Crystal & Space group & System & Theory & Remark & Calculated electronic band gap [eV] & measured \\
\hline
Nd3CuSnS7 & P63 & - & DFT (PBEsol) & 4f levels left out & 1.69 & - \\
K2ZrH6 (potassium zirconium hydride) & P-62m, #189 & - & HSE06 hybrid DFT & - & 4.66 & - \\
BaPbSn2 & P4/mmm & - & r2SCAN meta-GGA & - & 0.00 & - \\
RbNaIn2Te4 & I422 & - & r2SCAN+rVV10 & - & 1.22 & - \\
Ti4Ni2As3 (titanium nickel arsenide) & Amm2, #38 & - & r2SCAN meta-GGA & - & 0.00 & - \\
In3P2As & Imm2, #44 & - & r2SCAN+D3(BJ) & - & 0.73 & - \\
Ba4AsCl5 & Immm, #71 & - & HSE06 hybrid DFT & - & 2.24 & - \\
YScGa2O6 (yttrium scandium gallium oxide) & P-3m1, #164 & -3% biaxial strain in the (10-10) plane & DFT (PBEsol) & - & 2.88 & - \\
rubidium dichloroiodate & R-3m, #166 & - & HSE06 hybrid DFT & - & 3.19 & - \\
CaIrSi2 & Cmcm & - & r2SCAN meta-GGA & - & 0.00 & - \\
AlBN2 & Cm & -1% biaxial strain in the (001) plane & HSE06@PBE & - & 4.22 & - \\
SrPbGeO4 & P212121, #19 & +2.25% biaxial strain in the (010) plane & HSE06@PBE & - & 4.83 & - \\
ordered In0.5Ga0.5N & P3m1, #156 & -3% biaxial strain in the (0001) plane & HSE06@PBE & - & 1.34 & In0.5Ga0.5N (alloy, wurtzite, P63mc): band gap = 1.75 eV (film, 295 K, optical absorption) \\
thallium(III) oxychloride & Pmmn, #59 & - & HSE06+D3 & - & 1.95 & - \\
villiaumite (sodium fluoride) & - & +1% uniaxial strain along [111] & HSE06@PBE & - & 8.40 & unstrained NaF (Fm-3m): band gap = 11.5 eV (approximate value) \\
ordered GaTe0.5Se0.5 & - & nanosheet, +4.5% uniaxial strain along a shortest lattice vector, other dimensions held & HSE06 hybrid DFT & - & 1.77 & - \\
PbSb2O6 & P-31m & - & DFT-LDA & - & 2.01 & optical gap = 3.54 eV (taking the edge as indirect, at an unstated temperature, by diffuse reflectance, on a powder) \\
CaFeZnAs2 (calcium iron zinc arsenide) & P21/c, #14 & - & r2SCAN meta-GGA & - & 0.13 & - \\
zinc-blende ZnS & F-43m & - & HSE06@PBE & - & 3.40 & band gap = 3.66 eV (zincblende, 300 K, direct) \\
Ba3GeTeS4 & Pnma & - & HSEsol & - & 3.16 & band gap = 2.5 eV (orthorhombic) \\
GaB2N2P & I-4m2 & - & DFT-LDA & - & 0.80 & - \\
Na2SrTa2O7 (sodium strontium tantalum oxide) & I4/mmm, #139 & - & PBE0 & - & 4.49 & - \\
LiSrAlAs2 & Pmc21 & - & HSE06 hybrid DFT & - & 1.27 & - \\
CsAsBr4 & Cmmm, #65 & on the lattice of CsAsI4 & DFT (PBEsol) & - & 1.42 & - \\